Computed values

With DFT-r2SCAN, we obtain for Rh$_2$CeSi$_2$ (I4/mmm) (remark: metallic, and in good metals electrons carry most of the heat) a bulk-to-shear modulus ratio of 1.48, a longitudinal speed of sound of 5.75 km s⁻¹, a transverse sound velocity of 3.43 km s⁻¹, a v$_m$ of 3.80 km s⁻¹, a Debye temperature (Θ$_D$) of 440 K and a κ$_{min}$ of 1.1 W m⁻¹ K⁻¹.
Calculations on Mn$_2$SrAs$_2$ (Pnma) with HSE06 fit to orders, Monte Carlo (remark: classical, and 337 K with the quantum factor) yield a T_N (HSE06, fit to magnetic configurations) of 239 K. In the lab, Mn2SrAs2 (P-3m1) shows a Néel temperature of 120 K (by heat capacity, on a single crystal).
With DFT-r2SCAN, we obtain for AgCu$_2$Ca$_2$ (P4/mbm) an electric field gradient (EFG) V$_{zz}$ at calcium nuclei of 1.66 ×10²¹ V/m², a calcium electric field gradient (EFG) asymmetry parameter of 0.37, an absolute value of the nuclear quadrupole coupling constant of calcium of 1.64 MHz, a highest pure quadrupole resonance frequency of calcium of 0.347 MHz, an electric field gradient (EFG) V$_{zz}$ at copper nuclei of 4.11 ×10²¹ V/m² and a copper electric field gradient (EFG) asymmetry parameter of 0.00.
Calculations on Zn$_3$RhSr$_4$ (Pmm2) with DFT-r2SCAN yield a plasma energy ħω_p of 3.16 eV, a root-mean-square Fermi velocity of 4.48 ×10⁵ m/s, an interconnect figure of merit ρλ of 23.8 ×10⁻¹⁶ Ω m², an ω$_p$,min of 1.87 eV, a maximum Drude plasma frequency of 4.19 eV and an electrical resistivity times electron mean free path (ρ·λ) for transport along the best axis of 15.1 ×10⁻¹⁶ Ω m².
With G0W0 from r²SCAN, we obtain for MoW$_3$Sn$_4$Ti$_6$O$_{32}$ (P1) a theoretical fundamental band gap from G₀W₀ of 3.28 eV.
With DFT-r2SCAN, we obtain for Cr$_3$AlMn$_2$Se$_8$ (R$\bar{3}$m) a constant-volume specific heat (Cv, 298 K) of 0.352 kJ/(kg K).
With r²SCAN+SOC, we obtain for CeRb$_2$Te$_3$ (C2/m) a r²SCAN bandgap including SOC of 0.74 eV.
With PBE0, we obtain for a vacancy of Si next to interstitial O in β-Si3N4 (P63/m) (remark: v_Si–O_i(+2) can rearrange into a lower defect; v_Si–O_i can rearrange into a lower defect) a triple donor level (+3/+2) above E$_v$ of 0.56 eV.